First-principles data

Q: What does MACE-MPA-0 (machine-learned potential) give for Al2MgSe4 in I-42m?
A: The volume is 25.8 Å³ per atom.

Task: estimate the r2SCAN result for ReHf5Ba24O36 in P-3.
Answer: volume 18.2 Å³ per atom

Task: estimate the r2SCAN result for PbPuAs2O8 in C2/m.
Answer: volume 16.1 Å³ per atom

Q: What does r2SCAN+rVV10 give for ZnBa3O in Pm-3m?
A: The volume is 32.0 Å³ per atom.

Q: What does HSE06 give for AgLa5Se8 in I-4?
A: The volume is 26.3 Å³ per atom.

Task: estimate the r2SCAN result for Ni2La2AsP in Amm2.
Answer: volume 19.9 Å³ per atom

Task: estimate the PBEsol result for HfZnCuLiS4 in P222.
Answer: volume 19.9 Å³ per atom

Task: estimate the r2SCAN+rVV10 result for RbCe2AgSe4 in Cmcm.
Answer: volume 29.5 Å³ per atom

Q: What does r2SCAN+rVV10 give for Ta2VO6 in P42/mnm?
A: The volume is 11.4 Å³ per atom.
Experimentally, it has a volume of 11.05 Å³/atom (diffraction).

Task: estimate the HSE06 result for Ga2Ag2S3Te in C2 (biaxially strained by -1.5% in the (010) plane).
Answer: volume 23.5 Å³ per atom

Q: What does r2SCAN give for Li2PbGeSe4 in I-42m?
A: The volume is 24.0 Å³ per atom.

Q: What does CHGNet 0.3.0+D3(BJ) (machine-learned potential) give for C20H14F4O4 in P-1 (external pressure of 0.5 GPa)?
A: The volume is 9.4 Å³ per atom.
Measurements on C20H14F4O4 (P-1) at ambient pressure find a volume of 10.13 Å³/atom (203 K, diffraction).

Task: estimate the r2SCAN result for double perovskite IrCaBa2O6.
Answer: volume 14.7 Å³ per atom
In the lab, it shows a volume of 14.63 Å³/atom (298 K, diffraction).

Q: What does r2SCAN give for a statistically disordered mixed crystal of ZnGeAsP in I-42d?
A: The volume is 21.2 Å³ per atom.

Task: estimate the r2SCAN result for V4TaN5 in P-6m2.
Answer: volume 9.0 Å³ per atom

Task: estimate the r2SCAN+rVV10 result for Bi3Te2S2 in C2/m.
Answer: volume 32.1 Å³ per atom